First-principles data

At the DFT-r2SCAN level, SrCa₂Fe₆As₆ [C2/m] shows an atomic volume of 19.1 Å3/atom. According to DFT-r2SCAN, NaLaVO₄ [P4/nmm] has an atomic volume of 12.8 Å3/atom. At the MACE-MPA-0 (machine-learned potential) level, Ta₂Mo [Cmcm] shows an atomic volume of 17.2 Å3/atom. According to DFT-r2SCAN, Ca₂ScSbO₆ [P4/mmm] has an atomic volume of 12.8 Å3/atom. According to DFT-HSE06, GaAlB₂N₄ [Pm] (biaxial ε∥ = +1.5%, (010) plane) has an atomic volume of 8.3 Å3/atom. According to EAM (force field), TiNiPd₂ [P4/mmm] has an atomic volume of 14.8 Å3/atom. At the DFT-r2SCAN level, Na2Sn2S3 [I213] shows an atomic volume of 25.1 Å3/atom. According to DFT-r2SCAN, Na₄LaSc₃Se₈ [R3̄m] has an atomic volume of 24.5 Å3/atom. According to r2SCAN+U, Mg₄Mo₃O₁₂ [Pnma] has an atomic volume of 12.2 Å3/atom. According to DFT-r2SCAN, La₂Y₉Sc [P4/mmm] has an atomic volume of 33.6 Å3/atom. At the PET-OMAD-S (machine-learned potential) level, Sn₃Sb₂Se₆ [P3̄1m] shows an atomic volume of 27.8 Å3/atom. At the r2SCAN+D4 level, AgAuSe [Fddd] shows an atomic volume of 22.7 Å3/atom. At the DFT-r2SCAN level, CrNiSi₂ [P2₁/m] shows an atomic volume of 12.6 Å3/atom. According to r2SCAN+U, Cu₂Mn(AsO₄)₂ [P1̄] has an atomic volume of 12.1 Å3/atom. According to r2SCAN+U+rVV10, BiCoGaO₆ [P321] has an atomic volume of 10.4 Å3/atom. At the DFT-PBEsol level, Sc₂GaC [R3m] shows an atomic volume of 16.7 Å3/atom. According to DFT-r2SCAN, CaCu₂Zn₉ [I4₁/amd] has an atomic volume of 15.0 Å3/atom. According to DFT-r2SCAN, RbRhSeS [R3m] has an atomic volume of 22.6 Å3/atom. According to DFT-PBEsol, Cu2CdSiS2Se2 [Fmm2] has an atomic volume of 20.2 Å3/atom. According to optPBE-vdW, Li₂AgSbS₄ [I4̄2m] has an atomic volume of 22.9 Å3/atom. At the DFT-PBEsol level, barium metal-I shows an atomic volume of 58.0 Å3/atom. Measurements on it find a volume of 63.44 Å³/atom (300 K, diffraction). At the DFT-HSE06 level, YMnC [P4₂/mmc] (remark: not the ground state; doubtful) shows an atomic volume of 17.2 Å3/atom. According to DFT-PBEsol, Pt₂Cu₃Au₃ [Pm] (Pm configuration, 43% heteroatomic pairs) has an atomic volume of 14.7 Å3/atom. According to r2SCAN+D3(BJ)-ATM, Y₆Zn₃AlGa₂ [Immm] (under uniaxial strain of +3.6% in the [001] direction) has an atomic volume of 23.0 Å3/atom.